Calculated properties

NaZnSb (#186), temperature: 300; PET-OMAD, anharmonic (SCPH), at 300 K (on a structure that the potential relaxed and DFT didn't); volume at 300 K by SCPH in a learned potential 22.66 Å³ per atom; vibrational entropy at 300 K by SCPH in a learned potential 117.6 J/(mol K); vs experimental value: NaZnSb (P4/nmm): volume = 24.61 Å³/atom (diffraction)
AuCuAl<sub>2</sub> (#10); PET-OMAD-S (machine-learned potential); lowest optical phonon at the zone centre (negative if imaginary) 91.18 cm⁻¹; mean linear thermal expansion coefficient at 300 K 21.95 10⁻⁶/K; mean Grüneisen parameter at 300 K 2.984; heat capacity at constant pressure at 300 K 98.48 J/(mol K); entropy at 298.15 K 135.52 J/(mol K)
3C-SiC, at p = 4 GPa; GGA-PBEsol; mean linear thermal expansion coefficient at 300 K 2.064 10⁻⁶/K; mean Grüneisen parameter at 300 K 0.674; heat capacity at constant pressure at 300 K 26.74 J/(mol K); entropy at 298.15 K 16.770 J/(mol K); vs experimental value: SiC (cubic, F-43m) at ambient pressure: standard entropy = 3.97 cal/(mol K) (298 K); SiC (phase not stated) at ambient pressure: Grüneisen parameter = 0.76 (high-temperature value, thermal expansion); SiC (β, F-43m) at ambient pressure: linear thermal expansion coefficient = 4.5 10⁻⁶/K, heat capacity = 27.6 J/(mol K) (298 K, whisker)
cubic SrF<sub>2</sub>; PET-OMAD-S (machine-learned potential); mean linear thermal expansion coefficient at 300 K 18.89 10⁻⁶/K; mean Grüneisen parameter at 300 K 1.760; heat capacity at constant pressure at 300 K 70.17 J/(mol K); entropy at 298.15 K 82.74 J/(mol K); vs experimental value: linear thermal expansion coefficient = 18.1 10⁻⁶/K (fluorite, single crystal), Grüneisen parameter = 1.62 (fluorite, thermal expansion data), heat capacity = 69.9 J/(mol K) (polycrystal, cast), standard entropy = 82.1 J/(mol K) (298 K)
EuB2O3F2 (P31m); a learned potential, harmonic, on a structure that the potential relaxed and DFT didn't; ratio of the lowest phonon gap's upper edge to its lower (1 if there is no gap) by a learned potential 1.09; zero-point energy by a learned potential 100.7 meV per atom; vibrational entropy at 298 K by a learned potential 121.6 J/(mol K)
Rb<sub>2</sub>PtC<sub>2</sub> (#164); GGA-PBEsol; entropy at 298.15 K 187.10 J/(mol K)
ordered Mg<sub>2</sub>Si<sub>0.75</sub>Ge<sub>0.25</sub> (#221); GGA-PBEsol; mean linear thermal expansion coefficient at 300 K 14.32 10⁻⁶/K; mean Grüneisen parameter at 300 K 1.341; heat capacity at constant pressure at 300 K 69.15 J/(mol K); entropy at 298.15 K 79.92 J/(mol K)
Sr<sub>2</sub>MnAlAsO<sub>3</sub> (#129); PET-OMat, harmonic (on a structure that the potential relaxed and DFT didn't); ratio of the lowest phonon gap's upper edge to its lower (1 if there is no gap) by a learned potential 1.03; zero-point energy by a learned potential 51.8 meV per atom; vibrational entropy at 298 K by a learned potential 193.6 J/(mol K); harmonic heat capacity at 298 K by a learned potential 168.0 J/(mol K)
Ra<sub>2</sub>LaTaO<sub>6</sub> (#12); r2SCAN, harmonic; ratio of the lowest phonon gap's upper edge to its lower (1 if there is no gap) by r2SCAN 1.14; zero-point energy by r2SCAN 46.6 meV per atom; vibrational entropy at 298 K by r2SCAN 300 J/(mol K); harmonic heat capacity at 298 K by r2SCAN 213 J/(mol K)
ordered In<sub>0.25</sub>Ga<sub>0.5</sub>Al<sub>0.25</sub>As (#115); GGA-PBEsol; lowest optical phonon at the zone centre (negative if imaginary) 50.82 cm⁻¹; mean linear thermal expansion coefficient at 300 K 5.407 10⁻⁶/K; mean Grüneisen parameter at 300 K 0.671; heat capacity at constant pressure at 300 K 46.40 J/(mol K); entropy at 298.15 K 66.66 J/(mol K)
YTlS<sub>2</sub> (#166); PET-OMAD-S (machine-learned potential); lowest optical phonon at the zone centre (negative if imaginary) 48.36 cm⁻¹; mean linear thermal expansion coefficient at 300 K 22.06 10⁻⁶/K; thermal expansion coefficient across the c axis at 300 K 8.116 10⁻⁶/K; thermal expansion coefficient along the c axis at 300 K 49.93 10⁻⁶/K; mean Grüneisen parameter at 300 K 2.105; heat capacity at constant pressure at 300 K 98.52 J/(mol K)
B20 RuSi; GGA-PBEsol; lowest optical phonon at the zone centre (negative if imaginary) 162.7 cm⁻¹; mean linear thermal expansion coefficient at 300 K 5.633 10⁻⁶/K; mean Grüneisen parameter at 300 K 1.416; heat capacity at constant pressure at 300 K 43.18 J/(mol K); entropy at 298.15 K 44.80 J/(mol K)
KAgTe (P4/nmm), element: Ag; PET-OMAD, harmonic (on a structure that the potential relaxed and DFT didn't); ratio of the lowest phonon gap's upper edge to its lower (1 if there is no gap) by a learned potential 1; zero-point energy by a learned potential 16.3 meV per atom; vibrational entropy at 298 K by a learned potential 149.4 J/(mol K); harmonic heat capacity at 298 K by a learned potential 73.5 J/(mol K); mean frequency of Ag's vibrations by a learned potential 62 cm⁻¹; root-mean-square displacement of Ag along one axis at 298 K by a learned potential 0.205 Å
NaAgCl<sub>2</sub> (#123); LDA; mean linear thermal expansion coefficient at 300 K 26.53 10⁻⁶/K; mean Grüneisen parameter at 300 K 1.992; heat capacity at constant pressure at 300 K 100.28 J/(mol K); entropy at 298.15 K 158.48 J/(mol K)
Mg<sub>2</sub>PI (#166); PET-OMAD-S (machine-learned potential); entropy at 298.15 K 139.04 J/(mol K)
NaAuBi (#216); PET-MAD, harmonic (on a structure that the potential relaxed and DFT didn't); ratio of the lowest phonon gap's upper edge to its lower (1 if there is no gap) by a learned potential 2.07; zero-point energy by a learned potential 18.6 meV per atom; vibrational entropy at 298 K by a learned potential 144.3 J/(mol K); harmonic heat capacity at 298 K by a learned potential 72.9 J/(mol K)
NbW3 (Fm-3m); GGA-PBEsol; mean linear thermal expansion coefficient at 300 K 4.468 10⁻⁶/K; mean Grüneisen parameter at 300 K 1.585; heat capacity at constant pressure at 300 K 95.44 J/(mol K); entropy at 298.15 K 125.00 J/(mol K)
ordered Mg<sub>0.5</sub>Cd<sub>0.5</sub>Se (#156); PET-OMAD-S (machine-learned potential); entropy at 298.15 K 78.48 J/(mol K)
Y<sub>2</sub>TlAg (#225); GGA-PBEsol; mean linear thermal expansion coefficient at 300 K 13.13 10⁻⁶/K; mean Grüneisen parameter at 300 K 1.642; heat capacity at constant pressure at 300 K 102.04 J/(mol K); entropy at 298.15 K 196.36 J/(mol K)
Nowotny–Juza LiCdAs; GGA-PBEsol; mean linear thermal expansion coefficient at 300 K 15.92 10⁻⁶/K; mean Grüneisen parameter at 300 K 1.319; heat capacity at constant pressure at 300 K 71.31 J/(mol K); entropy at 298.15 K 103.71 J/(mol K)
KI (Fm-3m); PET-OMAD-S (machine-learned potential); mean linear thermal expansion coefficient at 300 K 39.00 10⁻⁶/K; mean Grüneisen parameter at 300 K 1.454; heat capacity at constant pressure at 300 K 51.86 J/(mol K); entropy at 298.15 K 109.84 J/(mol K); vs experimental value: linear thermal expansion coefficient = 42 10⁻⁶/K (single crystal), Grüneisen parameter = 1.63 (298.15 K, thermodynamic), heat capacity = 52.93 J/(mol K) (298 K), standard entropy = 106.32 J/(mol K) (298.15 K)
Ca<sub>2</sub>NiFeO<sub>6</sub> (#148); PBEsol, harmonic, at constant volume; harmonic heat capacity at 298 K by PBEsol 202 J/(mol K)
KGaTeO<sub>5</sub> (#2); PBEsol, quasi-harmonic to first order, at constant pressure; heat capacity at constant pressure at 300 K by PBEsol 155.2 J/(mol K)
defect chalcopyrite CdIn<sub>2</sub>Se<sub>4</sub>; PET-OMAD-S (machine-learned potential); mean linear thermal expansion coefficient at 300 K 10.34 10⁻⁶/K; mean Grüneisen parameter at 300 K 0.625; heat capacity at constant pressure at 300 K 168.91 J/(mol K); entropy at 298.15 K 292.60 J/(mol K)
InAlN2 (R3m); GGA-PBEsol; lowest optical phonon at the zone centre (negative if imaginary) 138.6 cm⁻¹; mean linear thermal expansion coefficient at 300 K 3.888 10⁻⁶/K; thermal expansion coefficient across the c axis at 300 K 4.394 10⁻⁶/K; thermal expansion coefficient along the c axis at 300 K 2.877 10⁻⁶/K; mean Grüneisen parameter at 300 K 0.822; heat capacity at constant pressure at 300 K 71.28 J/(mol K)
YP (#225); GGA-PBEsol; mean linear thermal expansion coefficient at 300 K 8.957 10⁻⁶/K; mean Grüneisen parameter at 300 K 1.426; heat capacity at constant pressure at 300 K 46.24 J/(mol K); entropy at 298.15 K 55.66 J/(mol K)
HoPd2Pb (Fm-3m); r2SCAN, quasi-harmonic to first order, at constant pressure, with the electrons' part, if any; heat capacity at constant pressure at 300 K by r2SCAN 106.4 J/(mol K)
zinc-blende BeSe (F-43m); GGA-PBEsol; mean linear thermal expansion coefficient at 300 K 6.761 10⁻⁶/K; mean Grüneisen parameter at 300 K 0.835; heat capacity at constant pressure at 300 K 39.54 J/(mol K); entropy at 298.15 K 43.34 J/(mol K)
orthorhombic perovskite NaMnF<sub>3</sub>; harmonic phonons (r2SCAN+U, with PBEsol+U's Born charges); ratio of the lowest phonon gap's upper edge to its lower (1 if there is no gap) by r2SCAN+U 1.05; zero-point energy by r2SCAN+U 42.0 meV per atom; vibrational entropy at 298 K by r2SCAN+U 138.5 J/(mol K); harmonic heat capacity at 298 K by r2SCAN+U 111.0 J/(mol K)
B1 BaS; GGA-PBEsol; mean linear thermal expansion coefficient at 300 K 12.89 10⁻⁶/K; mean Grüneisen parameter at 300 K 1.435; heat capacity at constant pressure at 300 K 48.86 J/(mol K); entropy at 298.15 K 78.80 J/(mol K); vs experimental value: linear thermal expansion coefficient = 12 10⁻⁶/K (cubic, 298 to 1273 K), heat capacity = 49.37 J/(mol K) (298 K), standard entropy = 78.4 J/(mol K) (298.15 K, low-temperature calorimetry)
CdCN<sub>2</sub> (#166); GGA-PBEsol; lowest optical phonon at the zone centre (negative if imaginary) 192.9 cm⁻¹; thermal expansion coefficient across the c axis at 300 K 13.01 10⁻⁶/K; heat capacity at constant pressure at 300 K 70.84 J/(mol K); entropy at 298.15 K 85.04 J/(mol K)
galena (PbS) (#225); LDA; mean linear thermal expansion coefficient at 300 K 17.75 10⁻⁶/K; mean Grüneisen parameter at 300 K 2.154; heat capacity at constant pressure at 300 K 49.90 J/(mol K); entropy at 298.15 K 87.78 J/(mol K); vs experimental value: linear thermal expansion coefficient = 20 10⁻⁶/K (298 K), Grüneisen parameter = 1.94 (derived from expansion, compressibility and heat capacity), heat capacity = 49.191 J/(mol K) (298 K), standard entropy = 91.3 J/(mol K) (cubic, 298 K)